Computed values

[DFT-r2SCAN] HfZnSi2 (P4/nmm): average volume per atom = 15.7 Å3/atom
[DFT-PBEsol] Cs2KZrOCl5 (#107): average volume per atom = 30.1 Å3/atom
[DFT-HSE06] NaOsO2F2 (P21/c): calculated bandgap energy = 2.00 eV
[r2SCAN+rVV10] tetragonal niobium phosphide (103)/monoclinic tantalum pentoxide (110): shortest interatomic distance across the interface = 2.11 Å, interface dipole potential = 0.32 eV
[GW (G0W0@HSE06)] C18H10Cl2O2S2 (P-1), at 1 GPa: calculated bandgap energy = 3.15 eV; vs lab value: C18H10Cl2O2S2 (P-1) at ambient pressure: optical gap = 2.08 eV (295 K, optical spectroscopy)
[HISS] MnSn (P6/mmm), (10-10) surface, 16.9 Å film: calculated bandgap energy = 0.00 eV
[r2SCAN+rVV10] Im-3m Fe(110) on Im-3m Cr(110): work of separation = 5.21 J/m², shortest interatomic distance across the interface = 2.51 Å, work function difference (Fe minus Cr) = -0.0906 eV
[r2SCAN+rVV10] MgZn7S5Se3 (P3m1), P substituting for S (site 5 of 5), 1 in 15 (remark: doubtful: it includes the strain energy of another functional's geometry): ΔE_sub = 2.96 eV